Calculated properties

Ba3Mn2TaO9 in C2/m by r²SCAN+U -> largest magnetic moment from the spin density integrated over an atomic sphere 3.09 μB
tetragonal PtS (101)/anti-K2NiF4-type Ca₄P₂O (001) interface by r²SCAN+rVV10 -> work per unit area to separate the interface into two free surfaces 1.17 J m⁻², d_min (film–substrate) 2.23 Å, potential step due to the interface dipole 2.34 eV
Ba₂InRuO₆ in Fm3̄m by r2SCAN meta-GGA (remark: without LO-TO splitting) -> highest phonon wavenumber at q = 0 (without LO–TO splitting) 761 cm^-1
carborundum in Imm2, pressurized to 4 GPa by DFT (PBEsol) -> volume per atom 11 A^3/atom [experimental value: SiC (R3m) at ambient pressure: volume = 10.33 Å³/atom (diffraction)]
CaPdCuSi₂ in I4̄m2 by r2SCAN meta-GGA -> magnitude of the Pd quadrupole coupling constant 20.2 MHz, highest zero-field quadrupole resonance frequency of the Pd nuclei 6.05 MHz, Cu-site V_zz 0.63 ×10²¹ V/m², electric field gradient asymmetry η at the copper nucleus 0.00, magnitude of the Cu quadrupole coupling constant 3.36 MHz, highest zero-field quadrupole resonance frequency of the Cu nuclei 1.68 MHz
Y₂GaSbO₇ in Imma by r2SCAN meta-GGA -> average frequency weighted by the Y partial VDOS 172 cm^-1, average frequency weighted by the Ga partial VDOS 226 cm^-1, average frequency weighted by the Sb partial VDOS 254 cm^-1, average frequency weighted by the O partial VDOS 450 cm^-1
Ba₃AlN₃ in P6₃/m by r2SCAN meta-GGA -> B_0 34 GPa
YTiB4 in P6/mmm by r2SCAN meta-GGA -> Y-site V_zz -2.22 ×10²¹ V/m², electric field gradient asymmetry η at the yttrium nucleus 0.00, Ti-site V_zz 1.25 ×10²¹ V/m², electric field gradient asymmetry η at the titanium nucleus 0.00, magnitude of the Ti quadrupole coupling constant 7.47 MHz, highest zero-field quadrupole resonance frequency of the Ti nuclei 1.60 MHz
Mg2SiO4 in Fddd by r2SCAN meta-GGA -> r.m.s. amplitude of vibration of magnesium parallel to the a axis at 298 K 0.113 Å, rms displacement of Mg along the b axis at 298 K 0.087 Å, r.m.s. amplitude of thermal vibration of Mg along the c-axis at T = 298 K 0.079 Å, r.m.s. amplitude of vibration of silicon parallel to the a axis at 298 K 0.065 Å, rms displacement of Si along the b axis at 298 K 0.059 Å, r.m.s. amplitude of thermal vibration of Si along the c-axis at T = 298 K 0.062 Å
Sr₃Cr₂O₆ in I4/mmm by r²SCAN+U -> volume per atom 14 A^3/atom
K₂YSbTe₄ in P2/m by r²SCAN+rVV10 -> Sb–Te nearest-neighbor distance 3.09 Å, Y–Te nearest-neighbor distance 3.09 Å, K–Te nearest-neighbor distance 3.49 Å
TeSe₂ in P3̄m1 by HSE06+D3 -> computed minimum direct band gap 0.06 eV, computed energy gap including spin-orbit interaction 0.16 eV, ρ 6.25 g/cc, formation energy ΔE_cp relative to the most competing phases 42 meV/atom